formula & space group & system & method & remark & result & experiment \\
\hline
AlGa₂LuO₆ & R3 & - & hybrid DFT (HSE06) & - & calculated smallest direct gap 5.165 eV & - \\
Al2O3: α-Al2O3 with 2 N added and 1 O removed, in charge state −2, structure a189a6 & - & - & PBEsol & - & energy relative to the starting structure 0.03 eV & - \\
Li₂Mg & Fd3̄m & - & DFT (PBEsol) & - & average DOS within approximately ±0.2 eV of the Fermi level 0.522 states/eV per atom; orientationally averaged unscreened plasma frequency 6.593 eV; ρ × λ (directional average) 9.439 10⁻¹⁶ Ω m² & - \\
Li2RhAl & F-43m & on the lattice of Li2AgAl & DFT (PBEsol) & - & lowest zone-centre optic mode frequency (negative when imaginary) 166.1 cm-1 & - \\
OsTa₂B₂ & P4/mnc & - & r2SCAN+rVV10 & - & heat of formation -0.72 eV per atom & - \\
AlGaIn₂Sb₄ & P4̄2m & - & WC & doubtful: the gap is so narrow that the bands may be crossed or inverted & calculated Eg 0.04 eV & - \\
IrInCdS₄ & Imma & - & DFT (r2SCAN) & - & heat of formation -0.69 eV per atom & - \\
Cr₂NbSi₆ & C222 & ε_biax = +2% in the (001) plane & DFT (PBEsol) & - & average DOS within approximately ±0.2 eV of the Fermi level 0.418 states/eV per atom; E_strained − E_unstrained 12.36 meV/atom; mean in-plane stress (negative in compression) 7.496 GPa & - \\
TaCsF₆ & R3̄ & - & hybrid DFT (HSE06) & - & calculated direct band gap 8.73 eV & - \\
alpha-LiIO₃ & - & - & PBEsol+D3 & - & heat of formation -1.04 eV per atom & formation enthalpy = -120.31 kcal/mol (298 K) \\
RhLaGe₂ & Cmcm & - & isotropic Eliashberg theory in PBEsol & - & isotropic Eliashberg Tc 1.5 K & - \\
La₅LiS₈ & I4̄ & - & DFT (r2SCAN) & - & mean atomic volume 23.7 A^3/atom & - \\
alpha-GeTe & R3m & ε_biax = +1.5% in the (0001) plane & DFT (PBEsol) & - & shear modulus (VRH average) 26.41 GPa; Young's modulus (Voigt–Reuss–Hill average) 65.30 GPa; second-order elastic constant C11 99.14 GPa; second-order elastic constant C12 15.43 GPa; second-order elastic constant C13 24.18 GPa & unstrained GeTe (R3m): shear modulus = 20 GPa (resonant ultrasound spectroscopy at room temperature); unstrained GeTe (rhombohedral, R3m): Young's modulus = 58.5 GPa (ceramic, 300 K, derived from ultrasonic sound velocities) \\
Si2N2O & Cmc21 & - & PET-OMAD-S (machine-learned potential) & - & mean atomic volume 12.0 A^3/atom & volume = 11.76 Å³/atom (diffraction) \\
Ir₂W (001) & Cmcm & - & learned potential, on a structure that it relaxed and DFT didn't & - & nitrogen adatom adsorption energy Ead predicted by an ML potential on its own relaxed structure -1.15 eV; oxygen adatom adsorption energy Ead predicted by an ML potential on its own relaxed structure -0.96 eV; difference in adsorption energies Ead(N) − Ead(O) predicted by an ML potential on its own relaxed structures -0.19 eV & - \\
germanium containing 10^20.35 gallium atoms per cm³, grown in a 10^−1 bar hydrogen atmosphere at 400 °C and then heat-treated at 300 °C & - & - & HSE (25% exact exchange in Si, 33% in Ge) defect energies in mass action & in holes, at the solubility limit & log10 doping limit (cm⁻³) 20.21 & - \\
BiTl & Pm3̄m & - & r2SCAN+rVV10 & - & density 11.44 g/cm^3; cohesive energy 2.35 eV per atom; DOS at the Fermi level 0.558 per eV per atom & - \\
TaH & I4̄m2 & - & DFT (r2SCAN) & - & density 14.78 g/cm^3; cohesive energy 5.34 eV per atom; DOS at the Fermi level 0.195 per eV per atom & TaH (phase not stated): density = 15.1 g/cm³ (298 K) \\
AlCuTi & I4mm & - & DFT (PBEsol) & - & lowest zone-centre optic mode frequency (negative when imaginary) 187.5 cm-1; ab-plane electron-phonon resistivity at 300 K 24.76 uOhm cm; phonon-induced electrical resistivity in the c direction at 300 K 20.16 uOhm cm; EPC constant λ 0.261; electronic mean free path ℓ at 300 K 6.270 nm & - \\
ZnMgO₂ & P3m1 & ε_biax = +1% in the (0001) plane & HSE06@PBE & - & calculated Eg 3.45 eV & Mg0.5Zn0.5O (alloy): band gap = 4.5 eV (film) \\
Pd₂SrGe₂ & I4/mmm & - & DFT (r2SCAN) & - & density 7.44 g/cm^3; decomposition energy (negative if stable) -35 meV/atom; cohesive energy 4.28 eV per atom; DOS at the Fermi level 0.53 per eV per atom & - \\
MgLu₂O₄ & Pbam & - & hybrid DFT (HSE06) & - & calculated direct band gap 4.47 eV; density 8.86 g/cm^3 & - \\
Ag & - & (001) film, roughly 10 Å in thickness, outermost Ag sites occupied by Ir & RPBE & - & average DOS within approximately ±0.2 eV of the Fermi level 1.038 states/eV per atom; spin polarization ratio near the Fermi energy -51.29 %; highest spin moment of any atom 1.205 μB & - \\
TaHfC₂ & R3̄m & - & DFT (r2SCAN) & - & mean atomic volume 11.7 A^3/atom & - \\
Ba₃SiO & R3̄c & - & DFT (r2SCAN) & - & ion-clamped dielectric constant (r²SCAN) 15.30 & - \\
B2 ZnAu & Pm3̄m & - & WC+SOC & - & average DOS within approximately ±0.2 eV of the Fermi level 0.240 states/eV per atom; average Fermi velocity 14.30 10⁵ m/s & - \\
Pt₂Li₅H₁₂ & R3̄m & - & DFT (PBEsol) & - & density 4.31 g/cm^3; DOS at the Fermi level 0.09 per eV per atom & - \\
Sn₃SeS₂ & P2₁/c & - & DFT (r2SCAN) & - & heat of formation -0.47 eV per atom & - \\
K2Cu8S7 & I-4m2 & - & DFT (r2SCAN) & - & density 4.44 g/cm^3; decomposition energy (negative if stable) -1 meV/atom; cohesive energy 3.67 eV per atom; DOS at the Fermi level 0.62 per eV per atom & - \\
Cs2NiO3 & P-1 & - & r2SCAN+U & - & density 4.71 g/cm^3 & - \\
In₃P₂As & I4/mmm & - & PET-MAD-S 1.6 (machine-learned potential) & - & bulk modulus B 72 GPa & - \\
Sr2Fe3O3Se2 & Pbam & - & DFT (r2SCAN) & - & maximum local magnetic moment 3.19 μB; volume magnetization μ0M 0.00 T; energy of the lowest non-ferromagnetic order relative to the ferromagnetic state -89 meV per magnetic atom & ordered moment = 3.47 μB (for Fe, 2 K, neutron powder diffraction) \\